MACE-MPA-0 (machine-learned potential) run on In2Al2PAs3 [Pmm2] finished: ΔH_f = -0.36 eV/atom
DFT (r2SCAN) run on K3CdPu2O9 [P-3m1] finished: ΔH_f = -2.26 eV/atom
DFT (r2SCAN) run on Li3Rh [Fm-3m] finished: ΔH_f = 0.00 eV/atom
DFT-PBEsol run on Ni3Ti-type HfPd3 finished: ΔH_f = -0.91 eV/atom [observed: formation enthalpy = -354 kJ/mol]
DFT (r2SCAN) run on Ta3Zn2InC [Fd-3m] finished: ΔH_f = -0.30 eV/atom
DFT (r2SCAN) run on CoPd4Au [Pmmm] finished: ΔH_f = -0.02 eV/atom
DFT (r2SCAN) run on FePd12Bi3 [P4/mmm] finished: ΔH_f = -0.20 eV/atom
DFT (r2SCAN) run on V3Sn [Cmcm], treated as non-magnetic finished: ΔH_f = -0.07 eV/atom [observed: V3Sn (cubic, Pm-3n): formation enthalpy = -66.9 kJ/mol (298 K)]
PET-MAD-S 1.6 (machine-learned potential) run on AgLi2AsTe4 [I-42m] finished: ΔH_f = -0.39 eV/atom
DFT (r2SCAN) run on Cr5B3 [I4/mcm] finished: ΔH_f = -0.28 eV/atom [observed: formation enthalpy = -248.9 kJ/mol (tetragonal, 298 K)]
r2SCAN+rVV10 run on La2YSe3 [P-3m1] finished: ΔH_f = -2.20 eV/atom
SevenNet-l3i5 (machine-learned potential) run on HgRhF6 [R-3] finished: ΔH_f = -1.51 eV/atom
rMS-RPBEl run on Ta5VPd2 [P-4m2] (remark: doubtful: it includes the strain energy of another functional's geometry) finished: ΔH_f = -0.18 eV/atom
DFT (LDA) run on naquite (FeSi) finished: ΔH_f = -0.63 eV/atom [observed: formation enthalpy = -18.8 kcal/mol (293 K, aluminium solution calorimetry)]
vdW-DF2 run on Sn3S5Se [R3] finished: ΔH_f = -0.39 eV/atom
DFT (r2SCAN) run on pseudobrookite-type Ti3O5 finished: ΔH_f = -3.23 eV/atom [observed: Ti3O5 (C2/m): formation enthalpy = -2459 kJ/mol (298 K, Kubaschewski thermochemical tables)]